First-principles data

crystal, symmetry, system, method, result, experiment
trigonal MoWTaAs3, "P3m1, #156", -, PW91, average DOS within approximately ±0.2 eV of the Fermi level 0.522 states/eV per atom, -
cubic HfScN2, "Fd-3m, #227", -, r²SCAN, ΔHf -2.11 eV per atom, -
monoclinic ordered GeS0.5Se1.5, "C2, #5", +1.6% axial strain along [001] at fixed cross-section, PBE, theoretical band gap 1.80 eV, -
NdCrO3, Pnma, -, "r²SCAN linear response, Monte Carlo", Néel temperature from linear-response theory 173 K, Néel temperature = 224 K (perovskite)
monoclinic Fe2GeO5, "Cc, #9", -, a study of an altermagnet's splitting in HSE06 (with r²SCAN+U's k-mesh correction), HSE06 mean altermagnetic band splitting 0.047 eV, -
rhombohedral HfMgF6, "R-3, #148", -, HSE06, theoretical minimum direct band gap 10.33 eV, -
trigonal Ti2HfC2N, "P-3m1, #164", -, PBEsol, lowest ω_opt(Γ) (< 0 if imaginary) 164.6 cm⁻¹; phonon-limited in-plane resistivity ρab at room temperature 14.39 μΩ cm; c-axis ρe-ph at room temperature 15.70 μΩ cm; electron-phonon coupling constant λ 0.361; electron mean free path (EMFP) at room temperature 9.369 nm, -
orthorhombic Lu2CaSrO5, "Cmcm, #63", -, PBE, magnetic moment per atom 0.00 μ_B/atom, -
orthorhombic Bi4Ti3Tm, "Fmmm, #69", -, PBEsol, cell volume per atom 22.6 A^3/atom, -
Zn3H2Cl4, C2, -, r²SCAN, calculated density 2.92 g/cc; energy relative to the most stable decomposition products 37 meV per atom; cohesive energy per atom 2.47 eV per atom, -
rhombohedral SnTi2SrO6, "R3m, #160", -, r²SCAN, theoretical Kane energy at the minimum direct band gap 0.07 eV, -
LaIrGe, I41md, (110) surface, r²SCAN+rVV10, γ_surf 1.38 J/m², -
alpha-CaF2, -, +1.5% uniaxial strain parallel to [001], PET-MAD-S 1.6 (machine-learned potential), strain energy 1.298 meV per atom; axial stress under uniaxial loading (tensile positive) 2.086 GPa, -
MnCO3·2H2O, C2/c, "double counting: following, kelvin: 600", "PBEsol+DMFT at 600 K, paramagnetic", PM-phase electronic gap within DMFT 4.8 eV; largest long-lived local moment along one axis in paramagnetic DMFT 4.9 μ_B; largest DMFT instantaneous on-site magnetic moment (z component) 4.88 μ_B, -
D022 VAl3, I4/mmm, +3% uniaxial strain along [110], PBE, average vF 2.064 10⁵ m/s, -
C, Fd-3m, at 8 GPa, PBE0@PBE, theoretical direct band gap 7.691 eV, C (Fd-3m) at ambient pressure: smallest direct gap = 7.3 eV (ultraviolet reflectance with Kramers-Kronig analysis)
monoclinic MnCuP2Se6, "C2, #5", -, r²SCAN+rVV10, calculated density 4.81 g/cc; energy relative to the most stable decomposition products 3 meV per atom; cohesive energy per atom 3.40 eV per atom; total density of states (TDOS) at EF 0.34 per eV per atom, -
cuprite Cu2O, -, -, LDA, theoretical direct band gap 0.521 eV, band gap = 2.17 eV (cuprite)
InAlP2, P-4m2, on the lattice of GaAlP2, GLLB-SC, theoretical direct band gap 2.226 eV, "Al0.5In0.5P (alloy, F-43m): smallest direct gap = 2.61 eV (film, 6e+17 carriers per cm³, p-type cladding layer in laser structure, photoreflectance)"
tetragonal PdK2Br4, "P4/mmm, #123", -, HSE06, theoretical band gap 2.56 eV, "optical gap = 1.82 eV (single crystal, 8 K, optical absorption)"
triclinic Zn3P2O8, "P-1, #2", -, r²SCAN, calculated density 4.41 g/cc; energy relative to the most stable decomposition products 14 meV per atom; cohesive energy per atom 4.70 eV per atom, Zn3P2O8 (monoclinic): density = 4 g/cm³ (288 K)
tetragonal Fe2KN2, "I4/mmm, #139", -, PBE, magnetic moment per atom 0.00 μ_B/atom, -
tetragonal PdNiTbP2, "I-4m2, #119", -, PBEsol, "average linear CTE at room temperature from full quasi-harmonic PBEsol calculations 14.6 ×10⁻⁶ K⁻¹; degree of compensation of positive thermal expansion by NTE modes at room temperature, calculated with PBEsol 0.0 %", -
cubic Rh3AgSc4, "Im-3m, #229", -, PET-OMAD-S (machine-learned potential), aggregate shear-wave velocity VS 2.331 km s⁻¹; Debye temperature from elastic constants 304.9 K, -
MoW2S4Se2, -, two-dimensional crystal, PBEsol, a 3.186 Å; lattice parameter b 16.54 Å; mean nearest-neighbour (NN) spacing 2.422 Å; vertical distance between the top and bottom atoms 3.299 Å; shortest bond length from Se to its first coordination sphere 2.513 Å; longest center-to-vertex distance in the Se coordination polyhedron 2.525 Å, -
monoclinic Mo2Tl3K2I11, "C2/m, #12", -, r²SCAN+rVV10, calculated density 5.00 g/cc; energy relative to the most stable decomposition products 73 meV per atom; cohesive energy per atom 2.76 eV per atom, -
tetragonal TiLuH4, "P4/mmm, #123", -, PBEsol, bulk modulus B 119 GPa, -
PrSbTe, P4/nmm, -, r²SCAN+rVV10, calculated density 7.14 g/cc; energy relative to the most stable decomposition products -111 meV per atom; total density of states (TDOS) at EF 0.19 per eV per atom, -
Heusler SnNi2Li, -, -, vdW-DF-cx, average DOS within approximately ±0.2 eV of the Fermi level 0.643 states/eV per atom; average vF 5.104 10⁵ m/s, -
BaPb2As2, P-3m1, -, PBE, cell volume per atom 33.8 A^3/atom, -
orthorhombic Zr2Sr3O7, "Cmc2_1, #36", -, r²SCAN+rVV10, ΔHf -3.54 eV per atom, -
hexagonal ZnS, -, -2% uniaxial strain parallel to [0001], PBEsol, conduction-band effective mass 0.18 m_e, unstrained ZnS (P63mc): electron mass = 0.28 m_e (experimental value quoted from Madelung's 1992 compilation)